BaTiS3 (barium titanium sulfide) in P63mc, no. 186 was studied in HSE06, where its calculated band gap equals 0.63 eV. As measured, BaTiS3 (quasi-1D hexagonal, P63cm) has a band gap of 0.28 eV (optical absorption). B3 BeSe (-1.2% [110] uniaxial strain) was studied in GW (G0W0@PBE), where its calculated band gap equals 3.61 eV. Measurements on unstrained BeSe (adamantine, F-43m) find a band gap of 4.3 eV (300 K). Within r2SCAN+U, LuUCl8 (lutetium uranium chloride) in I-4, no. 82 is found to have a calculated band gap of 0.94 eV. Na3Pt7B2 in R-3m was studied in r2SCAN, where its calculated band gap equals 0.00 eV. Within LDA, scheelite SrWO4 in I41/a is found to have a calculated band gap of 4.35 eV. Within HSE06, Fr2LiVO4 (francium lithium vanadium oxide) in Cmc21, no. 36 is found to have a calculated band gap of 5.57 eV. Within G0W0 with spin-orbit coupling, AgFRaTe in P4/nmm, no. 129 is found to have a calculated band gap of 2.29 eV. Within r2SCAN+D4, Cl3Li6N in Fm-3m, no. 225 is found to have a calculated band gap of 3.04 eV.